DFT results

monoclinic Ir1 Li3 O4 (space group C2/m); r²SCAN; Bader volume averaged over Li sites 2.9 Å³; Bader volume averaged over Ir sites 11.4 Å³; Bader volume averaged over O sites 12.9 Å³
hexagonal S1 V1 (space group P-6m2), on the lattice of TiS; GGA-PBEsol; basal-plane ρ_e-ph at 300 K 29.69 uOhm cm; c-axis resistivity due to electron-phonon scattering at 300 K 15.71 uOhm cm; e-ph coupling constant 0.331; electron mean free path λ (300 K) 4.332 nm
K6OTe2 (space group Fm-3m); GGA-PBEsol; C44 8.27 GPa; ν_VRH 0.238; polycrystalline longitudinal sound velocity 3.027 km s⁻¹; transverse wave speed c_T in a polycrystalline solid 1.775 km s⁻¹; θ_D from elastic constants 182.8 K
tetragonal In2 Pt2 Sr1 (space group I4/mmm); r²SCAN; computed E_g 0.00 eV
tetragonal Au2 Mg3 Pt1 (space group P4/mmm); HSE; mean atomic volume 16.9 Å³/atom
K2PdCl4 (space group P4/mmm), (100) surface, ending in half a plane of K over 2 Cl, from the bulk band edges; HSE; surface ionisation energy 5.67 eV
2H-MoTe2; HSE; computed E_g 1.17 eV [expt.: band gap 0.88 eV (2H, 300 K, infrared measurement at ambient conditions)]
trigonal Al1 Co2 Ge2 (space group P-3m1); r²SCAN; electric field gradient (EFG) V_zz at cobalt nuclei 1.26 ×10²¹ V/m²; EFG asymmetry parameter η at the Co site 0.00; Co quadrupolar coupling constant C_Q (absolute value) 12.8 MHz; max. NQR freq. (Co) 2.74 MHz; electric field gradient (EFG) V_zz at aluminum nuclei 4.09 ×10²¹ V/m²; EFG asymmetry parameter η at the Al site 0.00
monoclinic LaTaO4 (space group P21/c), La vacancy, in the growth that favours it most; r2SCAN with HSE06 band edges; midgap formation energy 1.95 eV
orthorhombic Ag1 Cs1 Se4 (space group P212121); r2SCAN+rVV10; hull distance 0.0 meV per atom; cohesive energy of the solid 2.94 eV/atom; D_calc 5.14 g cm⁻³
monoclinic Cu1 O3 Se1 (space group C2/m); HSE; computed E_g 3.13 eV [expt.: Cu1 O3 Se1 (phase not stated): band gap 3.9 eV]
tetragonal Li5 O4 Tl1 (space group P42/nmc), Mg_Tl center; r2SCAN with HSE06 band edges; no-phonon line energy for electron trapping by the defect in charge state 0 2.10 eV; E_rel (e⁻ capture at q = 0) 1.10 eV; average phonon energy ⟨ħω⟩ for electron trapping at a defect of charge 0 57 meV; Huang–Rhys factor (lower bound) for electron capture in the 0 charge state 19.4; classical NMP barrier (e⁻ capture, initial charge state 0) 0.23 eV; PL peak position for radiative electron capture by the 0 charge state 1.00 eV
Ba2MgBi2 (space group Cmc21), -1.6% uniaxial strain along [010]; GGA-PBEsol; hole eff. mass (directional harmonic avg.) 0.203 mₑ; E_strain 1.117 meV per atom; uniaxial stress σ (positive in tension) -0.536 GPa
c-BAs, Si_As–V_As; r²SCAN (remark: Si_As–v_As(-1) can rearrange into a lower defect; Si_As–v_As(-2) can rearrange into a lower defect); double acceptor level (-1/-2) above E_v 1.34 eV
rutile NiF2 (space group P42/mnm); r²SCAN; C33 223 GPa; C44 44.4 GPa; C66 104 GPa [expt.: C33 220.8 GPa (300 K, ultrasonic pulse superposition), C44 46.5 GPa (300 K, ultrasonic pulse superposition), C66 99.4 GPa (300 K, ultrasonic pulse superposition)]
tetragonal Au2 Rh1 Y1 (space group P4/mmm), Lu_Y center, 1 in 8; r2SCAN+SOC; substitution energy -0.15 eV
monoclinic Ag1 Ga1 O8 Se2 (space group C2/m), +1.2% uniaxial strain along [001]; TPSS; computed E_g 1.58 eV
tetragonal Pd1 Y4 Zn3 (space group P4/mmm); r²SCAN; ΔH_f -0.52 eV/atom
hexagonal Cs1 Gd1 S1 Se1 (space group P63mc); r2SCAN+rVV10; mean atomic volume 30.8 Å³/atom
tetragonal Ag1 Ge1 Mg2 Se4 (space group I-42m); r2SCAN+rVV10; E_F-referenced center of mass of the occupied Se 4p partial DOS -3.71 eV
Li2Ce2Ge3 (space group Cmcm); r²SCAN; real dielectric function ε_1(633 nm) 9.7; ε_2 at 633 nm 18
monoclinic Mo2 Nb2 W3 (space group C2/m); r²SCAN; DOS at the Fermi level 0.45 per eV per atom
trigonal Pt1 S3 Se3 Ti2 (space group P3m1); GGA-PBEsol; near-Fermi-level density of states (DOS, window half-width ≈ 0.2 eV) 0.220 states/eV per atom
rhombohedral Ga4 Ni3 Sr3 (space group R3m); r²SCAN; compression modulus 65 GPa
orthorhombic C4 Si3 Ti1 (space group Amm2); WC (remark: doubtful); hole eff. mass (directional harmonic avg.) 1.333 mₑ
trigonal As2 Sr1 Zn2 (space group P-3m1); r2SCAN + SOC (remark: The undoped crystal's own electrons and holes change the coefficient by 10 μV/K or more up to 10¹⁹ per cm³ at 900 K, and the second set's often at heavier doping and lower temperature too. Those values hang on the gap, and on giving electrons and holes the same relaxation time. r2SCAN usually makes a gap too narrow. HSE06 gives these bands a gap of 1.05 eV); σ_aa/τ at zero doping and T = 300 K 1.3e-05 ×10¹⁸ per Ω m s; σ_aa/τ at zero doping and T = 600 K 0.016 ×10¹⁸ per Ω m s; σ_aa/τ at zero doping and T = 900 K 0.23 ×10¹⁸ per Ω m s; σ_c/τ (undoped, 300 K) 1.6e-06 ×10¹⁸ per Ω m s; σ_c/τ (undoped, 600 K) 0.0025 ×10¹⁸ per Ω m s; σ_c/τ (undoped, 900 K) 0.039 ×10¹⁸ per Ω m s
amorphous Si58B23P19 oxide; r2SCAN+rVV10 (remark: a learned potential made the glass); electronic contribution to the dielectric constant 2.16; ε_s 3.89
RbKHgF6 (space group P3m1); r²SCAN; hull distance 3 meV per atom; cohesive energy of the solid 2.82 eV/atom; D_calc 4.96 g cm⁻³; formation energy per atom including spin-orbit coupling -2.015 eV/atom
tetragonal Fe4 Mo1 V15 (space group P4/mmm); r²SCAN; net magnetic moment μ 0.05 μB per atom
cubic Cd1 Ni1 O2 (space group Fd-3m); r2SCAN+U; net magnetic moment μ 0.00 μB per atom
TiZn (space group P4/mmm); r²SCAN; Zn quadrupolar coupling constant C_Q (absolute value) 12.4 MHz; max. NQR freq. (Zn) 3.72 MHz
rhombohedral O24 P6 Sb3 Ti1 (space group R3); r2SCAN+U; electric field gradient (EFG) V_zz at titanium nuclei -1.20 ×10²¹ V/m²; EFG asymmetry parameter η at the Ti site 0.00; Ti quadrupolar coupling constant C_Q (absolute value) 7.15 MHz; max. NQR freq. (Ti) 1.53 MHz